- (100) KH$_{2}$MnPO$_{5}$ surface (Pmn2$_{1}$), 8.5-Å-thick slab: r²SCAN+SOC (remark: not the ground state) largest spin moment on one atom 4.564 μB, largest orbital moment on one atom, in size 0.000 μB
- CuSiO3 (Pmma): HLE16 (remark: not the ground state) largest spin moment on one atom 0.544 μB
- GdNbO4 (I41/a), (101) surface, 4.7 Å film: HISS largest spin moment on one atom 6.890 μB
- MnHfF6 (R-3), (10-10) surface, 8.3 Å film: PBEsol largest spin moment on one atom 4.346 μB
- Ir$_{4}$CoAl$_{5}$ (P4/mmm), biaxially strained by -1.2% in the (001) plane: r²SCAN (remark: doubtful: two programs disagree under PBEsol) largest spin moment on one atom 0.891 μB
- Mn$_{2}$CoAl (F-43m): vdW-DF2 (remark: doubtful: the moment doesn't fit the electron count, so bands are partly filled on this k-mesh) largest spin moment on one atom 3.520 μB
- Mg$_{3}$MnO$_{4}$ (Cmmm): PBEsol+SOC largest spin moment on one atom 4.366 μB, largest orbital moment on one atom, in size 0.001 μB
- AgMnAlTe$_{3}$ (P1): HSE06 largest spin moment on one atom 4.462 μB
- Mn$_{2}$YBiO$_{6}$ (R3): PBEsol+SOC largest spin moment on one atom 3.890 μB, largest orbital moment on one atom, in size 0.019 μB
- (11-20) SrMnTeO$_{6}$ surface (P312), 10.2-Å-thick slab: HSE12 largest spin moment on one atom 2.773 μB
- Hf$_{3}$ZrCu$_{4}$ (P4/mmm): LDA (remark: doubtful) largest spin moment on one atom 0.000 μB
- Ti$_{2}$TaMoSe$_{8}$ (Cm): HSE06 largest spin moment on one atom 0.368 μB
- Hg$_{4}$Se$_{3}$Te (Pmn2$_{1}$), neutral missing mercury atom (VHg) (site 1 of 3), simulation box of 32 atoms: HSE06 largest spin moment on one atom 0.122 μB
- cerium gallate (CeGaO3) (Pnma): BLYP largest spin moment on one atom 0.973 μB
- SrTa$_{4}$O$_{11}$ (P6$_{3}$22), carbon dopant on an oxygen site (CO) (site 3 of 3), 1 of 22 replaced: HSE06 (remark: doubtful) largest spin moment on one atom 1.122 μB
- SrPtO3 (Cmcm), neutral Pt vacancy, 30-atom cell: r²SCAN largest spin moment on one atom 0.392 μB
- W$_{2}$Mo$_{3}$S$_{2}$Se$_{8}$, vanadium dopant on a molybdenum site (site 3 of 3) in a sheet, 1 of 6 replaced: r²SCAN largest spin moment on one atom 0.525 μB
- V$_{3}$Se$_{2}$Te$_{4}$ (P-6m2): HSE06 largest spin moment on one atom 1.473 μB
- Sn$_{2}$MnSe$_{3}$S$_{3}$ (Cm), +1.5% (001) biaxial strain, out-of-plane dimension fixed: HSE06 largest spin moment on one atom 3.757 μB
- (100) Mn$_{2}$ZrWO$_{8}$ surface (Cmmm), 9.7-Å-thick slab: HSE06 (remark: not the ground state) largest spin moment on one atom 4.278 μB
- Ba3SrNi2O8 (Amm2): HSE06 largest spin moment on one atom 0.055 μB
- V$_{6}$GeSn$_{5}$ (P3m1): HSE06 (remark: doubtful) largest spin moment on one atom 2.752 μB
- chromium silicon tritelluride (CrSiTe$_{3}$) (R-3), uniaxially strained by +2.4% along [1-100], zero transverse strain: HSE06+D3(BJ) largest spin moment on one atom 3.384 μB; vs experiment: unstrained CrSiTe3 (rhombohedral van der Waals layered, R-3): ordered moment = 2.8 μB (single crystal, for Cr, 2 K, isothermal magnetization)
- CsKMnCl$_{4}$Br$_{2}$ (I-4m2): PBEsol largest spin moment on one atom 2.835 μB